Computed values

We ran r²SCAN on zinc dinitrate [Pa-3] and found that its G is 13.5 GPa, its Young's modulus of elasticity is 37.2 GPa, its Poisson's ratio σ is 0.38, its density is 3.00 g/cc, its bulk modulus (K) is 49.6 GPa and its universal anisotropy index (5G_V/GR + KV/KR − 6) is 2.3.
Experiment gives Sr2MgSi2O7 (P-421m) a bulk modulus of 107 GPa (high-pressure synchrotron X-ray diffraction). When melilite-type distrontium magnesium disilicate is calculated with r²SCAN, the G is 47.9 GPa, the Young's modulus of elasticity is 123 GPa, the Poisson's ratio σ is 0.28, the density is 3.68 g/cc, the bulk modulus (K) is 94.5 GPa and the universal anisotropy index (5G_V/GR + KV/KR − 6) is 0.08.
When Pt2Zn [P2/m] is calculated with r²SCAN, the G is 69.8 GPa, the Young's modulus of elasticity is 190 GPa, the Poisson's ratio σ is 0.36, the density is 17.3 g/cc, the bulk modulus (K) is 221 GPa and the universal anisotropy index (5G_V/GR + KV/KR − 6) is 0.97.
When MgHf5 [P-62m] is calculated with r²SCAN, the G is 59.4 GPa, the Young's modulus of elasticity is 148 GPa, the Poisson's ratio σ is 0.25, the density is 11.5 g/cc, the bulk modulus (K) is 98.3 GPa and the universal anisotropy index (5G_V/GR + KV/KR − 6) is 0.01.
When Cr3NiSi4 [R3] is calculated with r²SCAN, the G is 112 GPa and the Young's modulus of elasticity is 270 GPa.
Experiment gives Zn3V2TeO10 (phase not stated) a density of 4.447 g/cm³ (calculated from X-ray cell). When Zn3V2TeO10 [P2_1/c] is calculated with r²SCAN, the G is 25.3 GPa, the Young's modulus of elasticity is 67.8 GPa, the Poisson's ratio σ is 0.34, the density is 4.48 g/cc, the bulk modulus (K) is 67.2 GPa and the universal anisotropy index (5G_V/GR + KV/KR − 6) is 0.38.
When TaCoRuPt [Pmmm] is calculated with r²SCAN, the G is 137 GPa, the Young's modulus of elasticity is 349 GPa, the Poisson's ratio σ is 0.27, the density is 15.7 g/cc, the bulk modulus (K) is 254 GPa and the universal anisotropy index (5G_V/GR + KV/KR − 6) is 0.67.
We ran r²SCAN on CaPt5 [P6/mmm] and found that its G is 78.3 GPa, its Young's modulus of elasticity is 206 GPa, its Poisson's ratio σ is 0.32, its density is 15.5 g/cc, its bulk modulus (K) is 183 GPa and its universal anisotropy index (5G_V/GR + KV/KR − 6) is 0.19.
When BaSrGeS4 [P2_1/m] is calculated with r²SCAN+rVV10, the G is 17.9 GPa, the Young's modulus of elasticity is 46.4 GPa, the Poisson's ratio σ is 0.30, the density is 3.85 g/cc, the bulk modulus (K) is 37.6 GPa and the universal anisotropy index (5G_V/GR + KV/KR − 6) is 2.4.
We ran r²SCAN on HfMoMn4 [F-43m] and found that its G is 83.4 GPa, its Young's modulus of elasticity is 200 GPa, its Poisson's ratio σ is 0.20, its density is 9.20 g/cc, its bulk modulus (K) is 110 GPa and its universal anisotropy index (5G_V/GR + KV/KR − 6) is 0.01.
We ran r²SCAN on Ca2Fe2P2N [C2/m] and found that its G is 48.5 GPa, its Young's modulus of elasticity is 120 GPa, its Poisson's ratio σ is 0.24, its density is 3.86 g/cc, its bulk modulus (K) is 75.3 GPa and its universal anisotropy index (5G_V/GR + KV/KR − 6) is 0.37.
We ran r²SCAN on Ti2NbCr3Ge3 [Amm2] and found that its G is 90 GPa and its Young's modulus of elasticity is 222 GPa.
When YAuIn3 [I4mm] is calculated with r²SCAN, the G is 28.2 GPa, the Young's modulus of elasticity is 74.8 GPa, the Poisson's ratio σ is 0.32, the density is 8.61 g/cc, the bulk modulus (K) is 70.9 GPa and the universal anisotropy index (5G_V/GR + KV/KR − 6) is 0.23.
We ran r²SCAN on Hf2Ni2Pd [P4/mbm] and found that its G is 63 GPa and its Young's modulus of elasticity is 169 GPa.
When YCu4Al [Cmmm] is calculated with r²SCAN, the G is 55.4 GPa, the Young's modulus of elasticity is 144 GPa, the Poisson's ratio σ is 0.30, the density is 6.80 g/cc, the bulk modulus (K) is 118 GPa and the universal anisotropy index (5G_V/GR + KV/KR − 6) is 0.06.
We ran r²SCAN+U on NiIrSbO6 [P4_2nm] and found that its G is 103 GPa and its Young's modulus of elasticity is 267 GPa.
We ran r²SCAN+U on Ba2MnGe2O7 [P-42_1m] and found that its G is 31.6 GPa, its Young's modulus of elasticity is 83.6 GPa, its Poisson's ratio σ is 0.32, its density is 4.85 g/cc, its bulk modulus (K) is 78.1 GPa and its universal anisotropy index (5G_V/GR + KV/KR − 6) is 0.05.
When Zn2NBr [Pna2_1] is calculated with r²SCAN+rVV10, the G is 26 GPa and the Young's modulus of elasticity is 68 GPa.
When Mg3Pt2 [Immm] is calculated with r²SCAN, the G is 39.8 GPa, the Young's modulus of elasticity is 105 GPa, the Poisson's ratio σ is 0.32, the density is 8.69 g/cc, the bulk modulus (K) is 96.3 GPa and the universal anisotropy index (5G_V/GR + KV/KR − 6) is 0.86.
We ran r²SCAN on CePaN2Te [I4mm] and found that its G is 34.8 GPa, its Young's modulus of elasticity is 91.4 GPa, its Poisson's ratio σ is 0.32, its density is 8.48 g/cc, its bulk modulus (K) is 78.7 GPa and its universal anisotropy index (5G_V/GR + KV/KR − 6) is 5.0.
When NaBa2ReN4 [P2_1/m] is calculated with r²SCAN, the G is 24.7 GPa, the Young's modulus of elasticity is 64.9 GPa, the Poisson's ratio σ is 0.32, the density is 6.13 g/cc, the bulk modulus (K) is 52.7 GPa and the universal anisotropy index (5G_V/GR + KV/KR − 6) is 2.1.
When RuRhPdPt [P4mm] is calculated with r²SCAN, the G is 125 GPa, the Young's modulus of elasticity is 323 GPa, the Poisson's ratio σ is 0.29, the density is 14.6 g/cc, the bulk modulus (K) is 259 GPa and the universal anisotropy index (5G_V/GR + KV/KR − 6) is 0.21.
When Sc2Se2S [Fddd] is calculated with r²SCAN+rVV10, the G is 39 GPa and the Young's modulus of elasticity is 95 GPa.
We ran r²SCAN+U on YCrTiO5 [Pbam] and found that its G is 82.4 GPa, its Young's modulus of elasticity is 214 GPa, its Poisson's ratio σ is 0.30, its density is 4.91 g/cc, its bulk modulus (K) is 171 GPa and its universal anisotropy index (5G_V/GR + KV/KR − 6) is 0.41.